First-principles data

MgCu2Al in P63/mmc by DFT (r2SCAN) -> mean atomic volume 14.7 A^3/atom
ordered TiTa0.5Nb0.5 in #11, 2:2 superlattice by DFT (r2SCAN) -> mean atomic volume 17.6 A^3/atom
H4Pb2CuO4I2 in #99 by DFT-PBEsol -> mean atomic volume 16.9 A^3/atom
KRb3Sr4As4 in #107 by PET-OMat-S (machine-learned potential) -> mean atomic volume 40.2 A^3/atom
CdSiN2 in I-42d by DFT (LDA) -> mean atomic volume 11.4 A^3/atom
Ga2SeS2 in #109 by r2SCAN+rVV10 -> mean atomic volume 24.3 A^3/atom
La4NiPt3Si4 in #5, pressure: 1 GPa by r2SCAN+rVV10+SOC -> mean atomic volume 21.3 A^3/atom
Ni2FeGa in #225 by DFT (r2SCAN) -> mean atomic volume 11.6 A^3/atom
Y2Fe3Ir in #194 by DFT (r2SCAN) -> mean atomic volume 17.2 A^3/atom
HfTaGe in #129, pressure: 2.5 GPa by PET-OMat-S (machine-learned potential) -> mean atomic volume 18.2 A^3/atom
CaZrGe2O7 in #5 by DFT-PBEsol -> mean atomic volume 13.5 A^3/atom
K2NaInI6 in R3 by r2SCAN+rVV10 -> mean atomic volume 40.4 A^3/atom
LaCu2O4 in #15 by r2SCAN+U -> mean atomic volume 12.1 A^3/atom
Nd4B4O11F2 in #15 by DFT (r2SCAN) -> mean atomic volume 10.9 A^3/atom
Sc3PtGe3 in #12 by DFT (r2SCAN) -> mean atomic volume 18.5 A^3/atom
Sn12TeS23 in #146 by HSE06+D3 -> mean atomic volume 22.3 A^3/atom
Y2ScInN4 in #123, under biaxial strain of +1.5% in the (001) plane by hybrid DFT (HSE06) -> mean atomic volume 13.6 A^3/atom
moganite (silicon dioxide), under biaxial strain of +0.8% in the (010) plane by BKS (force field) (remark: doubtful) -> mean atomic volume 12.3 A^3/atom; vs observed: unstrained SiO2 (C2/c): volume = 12.67 Å³/atom (298 K, diffraction)
Nb2SeS in Pmm2 by PET-OMAD-S (machine-learned potential) -> mean atomic volume 16.2 A^3/atom
LaYLiAl in P4mm by DFT (r2SCAN) -> mean atomic volume 26.7 A^3/atom
layered lithium trititanate by DFT (r2SCAN) -> mean atomic volume 10.9 A^3/atom
Ca2IrZn2 in C2/m by DFT (r2SCAN) -> mean atomic volume 22.4 A^3/atom
Hf3NbC3N in Amm2 by BEEF-vdW -> mean atomic volume 12.0 A^3/atom
Fe5Co3PtNi in #99 by MS2 -> mean atomic volume 11.7 A^3/atom
Ba3Y2Hf2Si16N28 in #156 by DFT (r2SCAN) -> mean atomic volume 11.8 A^3/atom
LiNbO3-type PbZnO3 in R3c by hybrid DFT (HSE06) -> mean atomic volume 12.2 A^3/atom
C12H12N2O5SZn in #2 by r2SCAN+rVV10 -> mean atomic volume 9.6 A^3/atom
1T-tin(IV) selenide by DFT-PBE -> mean atomic volume 30.4 A^3/atom; vs observed: volume = 25.74 Å³/atom (diffraction)
K2UI2Cl4 in #12 by r2SCAN+U -> mean atomic volume 37.5 A^3/atom
Ag2Sn3Te4 in #12 by r2SCAN+rVV10 -> mean atomic volume 28.9 A^3/atom
LaPdSn2Si in #107 by TM -> mean atomic volume 22.3 A^3/atom
POBr in #19 by r2SCAN+rVV10 -> mean atomic volume 22.6 A^3/atom